When Ti3VMoC5 (R3m, No. 160) is calculated with PBEsol with the coupling to phonons, the linear specific heat coefficient is 11.12 mJ/(mol K²).

When Nb7Mo2 (Immm) is calculated with isotropic Eliashberg theory in r2SCAN, the isotropic Eliashberg Tc (r2SCAN, SOC-corrected where applicable) is 10.5 K.

We ran r2SCAN+rVV10 on melt-quenched amorphous Si-B (15 at.% B, balance Si, 2.456 g/cc) (remark: a learned potential made the glass) and found that its hydrostatic pressure is 1.9 GPa.

We ran r2SCAN meta-GGA on La4O4(PO4)Cl (Pmn2_1, No. 31) and found that its cell volume per atom is 16.5 Å3/atom. Measurements on La4O4(PO4)Cl (P21/c) find a volume of 16.68 Å³/atom (293 K, diffraction).

When Cu5AlSi (Cmcm) is calculated with r2SCAN meta-GGA, the ρλ along the worst axis is 16.0 ×10⁻¹⁶ Ω m².

We ran r2SCAN meta-GGA on the (001) Ba2InGa4Al3 surface (P-4m2, No. 115) (Al termination above 2 Ga and, on the other side, Ba termination above Ga) and found that its mean E_surf is 1.01 J/m² and its mean direction-averaged surface stress (tensile positive) is 0.3 N/m.

When C6H6N2O2S (P2_1/c, No. 14) is calculated with r2SCAN+rVV10, the occupation n_2p per C atom is 2.5, the VBM-referenced center of mass of the occupied C 2p partial DOS is -5.39 eV, the occupation n_1s per H atom is 0.6, the VBM-referenced center of mass of the occupied H 1s partial DOS is -6.08 eV, the occupation n_2p per O atom is 4.6 and the VBM-referenced center of mass of the occupied O 2p partial DOS is -3.80 eV.

We ran r2SCAN meta-GGA on Y5Co4Al3 (Pmc2_1, No. 26) and found that its cell volume per atom is 19.7 Å3/atom.

We ran r2SCAN+U on SrCaCoF7 (Pnma, No. 62) (at 300 kelvin) and found that its ω at 50% κph accumulation (100 nm grains) is 79 cm-1 and its ω at 90% κph accumulation (100 nm grains) is 334 cm-1.

When WP5O15 (P2_1/m, No. 11) is calculated with r2SCAN+U+rVV10, the maximum spin moment within an atomic sphere is 0.43 Bohr magnetons and the total energy of the lowest non-AM ordering minus that of the lowest AM ordering is -1.9 meV per magnetic atom.

We ran r2SCAN meta-GGA on CsAgTc2O8 (C2/m, No. 12) and found that its heat of formation is -1.52 eV atom⁻¹.

We ran r2SCAN meta-GGA on Hf2RhSi2 (P4/mbm, No. 127) (remark: metallic, and in good metals electrons carry most of the heat) and found that its ratio of bulk to shear moduli (K/G) is 1.61, its longitudinal sound velocity is 5.64 km s⁻¹, its vt is 3.29 km s⁻¹, its mean sound velocity vm is 3.65 km s⁻¹, its Debye temperature (ΘD) is 430 K and its κ_min is 1.1 W/(m K).

When SrMgAgSn2 (I-4m2, No. 119) is calculated with GGA-PBEsol, the heat of formation is -0.46 eV atom⁻¹.

When indium-site barium (Ba_In) in InP is calculated with r2SCAN+rVV10 with HSE06 band edges, the emission bandwidth at 300 K for hole capture by a center of charge -1 is 0.32 eV.

When WMo3Se2S6 (P3m1, No. 156) is calculated with r2SCAN+rVV10 shifted to the HSE06 gap, the refractive index at 589 nm (E ⊥ c) is 4.96 and the refractive index along the c axis at 589 nm is 3.22.

When SrLaRh2Al4 (Amm2, No. 38) is calculated with r2SCAN meta-GGA, the rigidity modulus is 37.7 GPa, the Young's modulus is 96.0 GPa, the Poisson's coefficient ν is 0.27, the density is 5.30 g/cm^3, the bulk modulus B is 65.6 GPa and the universal elastic anisotropy index is 0.81.

When FrKSe5 (Cm) is calculated with r2SCAN+rVV10, the mean Fr Bader volume is 41.2 Å^3, the mean K Bader volume is 22.3 Å^3 and the mean Se Bader volume is 32.4 Å^3.

We ran r2SCAN meta-GGA on LiSbO3 (Pnna, No. 52) (at 300 kelvin) and found that its grain-interior phonon thermal conductivity parallel to a at 100 nm grain size is 3.9 W/(m K), its grain-interior phonon thermal conductivity parallel to b at 100 nm grain size is 3.1 W/(m K) and its lattice thermal conductivity κL of an individual 100 nm crystallite along the c axis is 4.0 W/(m K).

We ran r2SCAN with HSE06 band edges on Sb on Ge's site in GeSi7 (P-43m) (in the growth that favours it most) and found that its formation energy with the Fermi level at midgap is 0.65 eV.

We ran GGA-PBEsol on MgZrAu (P4/nmm, No. 129) and found that its cell volume per atom is 19.8 Å3/atom.

When melt-quenched amorphous N-Si (46 at.% Si, balance N, 2.994 g/cc) is calculated with r2SCAN+rVV10 (remark: a learned potential made the glass), the mean Born effective charge of nitrogen is -2.61 e and the mean Born effective charge of silicon is 3.06 e.

When Zr2MoCo (P4/mmm, No. 123) is calculated with r2SCAN meta-GGA, the maximum spin moment within an atomic sphere is 1.39 Bohr magnetons.

We ran r2SCAN meta-GGA on a-Co0.59Ta0.11B0.3 (remark: a learned potential made the glass; this method failed its lab check) and found that its lattice thermal conductivity at 300 K is 0.70 W/(m K).

When SnPt3Se8 (C2/m, No. 12) is calculated with optB88-vdW, the N(E) within ~0.4 eV of EF is 0.179 states/eV per atom.

When the (-212) Ba8Bi2O11 surface (P-1, No. 2) is calculated with RPBE, the ΔE_H (RPBE) is 0.12 eV.

When Lu5Tc2O12 (C2/m, No. 12) is calculated with r2SCAN meta-GGA, the energy above the hull (EAH) is 0.0 meV per atom, the E_coh per atom is 6.74 eV atom⁻¹ and the density is 8.88 g/cm^3.

When CsPb3Br7 (C2/m) is calculated with r2SCAN+rVV10, the heat of formation is -1.22 eV atom⁻¹.

We ran r2SCAN with HSE06 band edges on Y on Ba's site in Ba2LaTaO6 (P21/c) (remark: further charges may be stable) and found that its number of unpaired electrons in the +1 charge state is 0.00 and its number of unpaired electrons in the 0 charge state is 1.

We ran r2SCAN+rVV10 shifted to the HSE06 gap on K3NaNp2Se6 (C2/m, No. 12) and found that its refractive index n for 589 nm light polarised normal to (001) is 2.26, its index of refraction at 21° to the b-axis for a wavelength of 589 nm is 2.50 and its real part of the refractive index at 589 nm with the electric field 21° off the a axis is 2.53.

When molybdenum-site titanium (Ti_Mo) in CsMo3S3 (P6_3/m, No. 176) (1 out of 12) is calculated with GGA-PBEsol (remark: doubtful: the moment doesn't fit the electron count, so bands are partly filled on this k-mesh), the net spin magnetisation per cell is 0.666 Bohr magnetons and the largest local magnetic moment (spin contribution) is 0.204 Bohr magnetons.

We ran SevenNet-l3i5 (machine-learned potential) on NbMoSi4 (C2/m, No. 12) and found that its lowest Γ-point phonon frequency excluding acoustic modes (imaginary reported as negative) is 161.2 cm-1.

When beta-ZnP2 (P21/c) is calculated with HSE06 hybrid DFT, the cell volume per atom is 20.0 Å3/atom. Experiment gives ZnP2 (P41212) a volume of 19.99 Å³/atom (diffraction).